Calculated properties

When Cs2LiAlCl6 [Fm-3m] (+2.25% biaxial strain in the (111) plane) is calculated with vdW-DF-cx, the energy relative to the unstrained cell is 4.748 meV/atom and the mean in-plane stress, positive in tension is 1.303 GPa.

We ran r2SCAN on NaSScSe [R3m, rhombohedral] and found that its electron density of states mass is 2.0 m_e, its effective density of conduction states at 300 K is 7.2e+19 per cm³, its distance to the next conduction band is 1.47 eV, its hole mass is 0.68 m_e, its hole density of states mass is 1.6 m_e and its effective density of valence states at 300 K is 4.9e+19 per cm³.

When Bi$_2$InO$_5$ [Pnma, orthorhombic] is calculated with r2SCAN, the states at Fermi level with spin-orbit coupling is 0.18 per eV per atom.

We ran HSE06 on ZnFe2(AsO4)2(OH)2 [P21/c] and found that its electronic permittivity is 3.61, its refractive index is 1.90, its birefringence is 0.037, its reflectance below the gap is 0.096 and its electronic polarisability is 20.9 Å³ per formula unit. Experiment gives ZnFe2(AsO4)2(OH)2 (phase not stated) a refractive index of 1.94 (at 589 nm, only one index listed).

When CaSe2O5 [C2/c] is calculated with MACE-MPA-0+D3(BJ) (machine-learned potential), the volume is 16.1 Å³ per atom. When CaSe2O5 (Pbca) is measured, the volume is 14.98 Å³/atom (diffraction).

We ran r2SCAN on GdMnO$_3$ [Pnma, orthorhombic] and found that its density is 7.46 g/cm³, its energy above competing phases is -41 meV/atom and its cohesive energy is 6.13 eV/atom.

When MgZn2S3 [Cmc21] is calculated with r2SCAN, the rms displacement at 298 K (S, a) is 0.095 Å, the rms displacement at 298 K (S, b) is 0.095 Å and the rms displacement at 298 K (S, c) is 0.097 Å.

When AgPd$_2$V [P4/mmm, tetragonal] is calculated with PET-OMat-S (machine-learned potential) (remark: without LO-TO splitting), the highest zone-center phonon frequency is 248 cm⁻¹.

When Fe$_5$VZr$_4$ [P4/mmm, tetragonal] is calculated with r²SCAN + spin-orbit coupling, the spin magnetisation is 0.18 T.

We ran r2SCAN on ErFS [P4/nmm, tetragonal] (T = 300 K) and found that its lattice thermal conductivity within one 100 nm grain (a) is 4.0 W/(m K), its lattice thermal conductivity within one 100 nm grain (b) is 4.0 W/(m K) and its lattice thermal conductivity within one 100 nm grain (c) is 2.8 W/(m K).

When ordered ZnSn$_{0.5}$Si$_{0.5}$SbP [P1, triclinic] is calculated with PET-MAD-S 1.6 (machine-learned potential), the shear modulus (Hill average) is 35.25 GPa, the Young's modulus (Hill average) is 88.39 GPa, the highest zone-centre vibration of the computed cell is 421.8 cm⁻¹, the energy of mixing from Zn2SnSiP4 and Zn2SnSiSb4 in the I-4 structure is 37.30 meV/atom, the Poisson's ratio (Hill average) is 0.254 and the longitudinal speed of sound in a polycrystal is 4.665 km/s.

We ran r2SCAN on Ge13C [Imm2] (on the lattice of Si13C) and found that its density of states within about 0.4 eV of the Fermi level is 0.048 states/eV per atom.

When CaSe$_4$Y$_2$ [Pnma, orthorhombic] is calculated with r²SCAN+rVV10, the hole mass (along c) is 0.29 m_e, the hole mass (along a) is 1.2 m_e and the hole mass (along b) is 2.3 m_e.

When a 2D slab of Al$_2$MgSe$_4$ [R$\bar{3}$m, rhombohedral] (2 monolayers) is calculated with HSE06+D3, the cleavage energy is 0.19 J/m².

We ran Eliashberg theory (on r²SCAN's linear response, with PBEsol's spin-orbit correction) on InTe-II and found that its coherence length without defects in r2SCAN, with any correction for spin-orbit coupling is 218 nm, its product of λ and the phonons' mean square energy in r2SCAN, with any correction for spin-orbit coupling is 72 meV² and its logarithmic mean energy of the phonons that couple is 8.2 meV.

We ran r²SCAN+rVV10 on Ca$_3$Se$_2$Te [Immm, orthorhombic] and found that its mean Bader basin volume (Ca) is 14.1 Å³, its mean Bader basin volume (Te) is 45.9 Å³ and its mean Bader basin volume (Se) is 39.4 Å³.

We ran r²SCAN+U+rVV10 on C2H6KO10P2V2 [P-1] and found that its mean Bader charge (K) is 0.90 e, its mean Bader charge (V) is 2.26 e, its mean Bader charge (H) is 0.26 e, its mean Bader charge (C) is -0.69 e, its mean Bader charge (P) is 3.68 e and its mean Bader charge (O) is -1.29 e.

When Cu$_3$S$_4$Sn [P$\bar{4}$3m, cubic] is calculated with r2SCAN (remark: metallic, and in good metals electrons carry most of the heat), the bulk over shear modulus is 2.75, the longitudinal sound speed is 5.04 km/s, the transverse sound speed is 2.50 km/s, the mean sound speed is 2.80 km/s, the Debye temperature is 311 K and the minimum lattice thermal conductivity is 0.78 W/(m K).

We ran r²SCAN+rVV10 on Bi$_4$Hg$_3$Sb$_2$ [C2/m, monoclinic] and found that its formation energy is 0.06 eV per atom.

We ran r2SCAN on LaPtZn [P$\bar{6}$m2, hexagonal] and found that its width of hyperbolic range is 0.00 eV and its mean interband ε2 from 800 to 2500 nm is 40.

We ran PBEsol on a (010) slab of BiFO$_3$S [P2$_1$/m, monoclinic] (14.2 Å thick film) and found that its surface electron affinity is 3.33 eV.

When Al$_4$Ru$_3$Zn [P4/mmm, tetragonal] is calculated with r2SCAN, the shear modulus is 105 GPa, the Young's modulus is 264 GPa, the Poisson ratio is 0.26, the density is 7.32 g/cm³, the hydrostatic bulk modulus is 184 GPa and the universal anisotropy index is 0.17.

When TiV2O4 [Fd-3m] (start: r²SCAN) is calculated with DFT (r²SCAN), the band gap of the r2SCAN run from which G0W0 starts is 0.82 eV.

When B$_2$FeInO$_6$ [R$\bar{3}$, rhombohedral] is calculated with r2SCAN (remark: not the ground state), the net magnetic moment is 0.50 μB per atom.

When Ba4CuIr2O9 [P1] is calculated with HSE06, the calculated band gap is 1.50 eV.

We ran LDA on FeSb$_2$Zr$_6$ [P$\bar{6}$2m, hexagonal] and found that its density of states within about 0.4 eV of the Fermi level is 0.988 states/eV per atom.

When a (001) slab of InS$_6$Sc$_3$ [I4$_1$/amd, tetragonal] is calculated with r²SCAN+rVV10, the surface semilocal ionisation energy is 6.20 eV and the surface semilocal electron affinity is 4.95 eV.

We ran PBEsol+DMFT on B$_6$MgTi$_2$ [P6/mmm, hexagonal] (cell parameters taken from MgSc$_2$B$_6$) and found that its calculated band gap is 0.00 eV.

When B$_4$Fe$_3$O$_{12}$Sm [R32, rhombohedral] is calculated with HSE06, the electronic permittivity is 3.86, the refractive index is 1.97, the birefringence is 0.083, the reflectance below the gap is 0.106 and the electronic polarisability is 23.6 Å³ per formula unit.

When O$_{\mathrm{i}}^{0}$ in Cu$_2$Rh$_3$Y [P6/mmm, hexagonal] (36 atoms per supercell, pure elements as reference) is calculated with HSE06 (remark: doubtful: it includes the strain energy of another functional's geometry), the formation energy is -1.81 eV.

We ran HSE06 on Hf$_5$Te [C2/m, monoclinic] and found that its volume is 22.4 Å³ per atom.

When BaNiRh$_2$ [R$\bar{3}$m, rhombohedral] is calculated with r2SCAN, the interband ε2 (3 eV) is 9.5 and the interband ε2 (5 eV) is 5.3.